Calculations on AlB2-type ZrB2 (at p = 5 GPa) with DFT-LDA yield a calculated band gap of 0.00 eV.

Experimentally, unstrained AlSb (F-43m) has a volume of 28.86 Å³/atom (diffraction). Calculations on zinc blende AlSb (ε_[110] = +3%, uniaxial) with MACE-MPA-0 (machine-learned potential) yield a volume of 30.3 Å³/atom.

When HfSiS (P4/nmm) is measured, the volume is 16.52 Å³/atom (diffraction). Calculations on HfSiS (space group P4/nmm, #129) with r2SCAN meta-GGA yield a volume of 16.6 Å³/atom.

With r2SCAN meta-GGA, we obtain for Mg3Ge (space group Fm-3m, #225) a density of 2.92 g/cm³, an energy above competing phases of 300 meV/atom, a cohesive energy of 2.22 eV/atom and a states at Fermi level of 0.36 per eV per atom.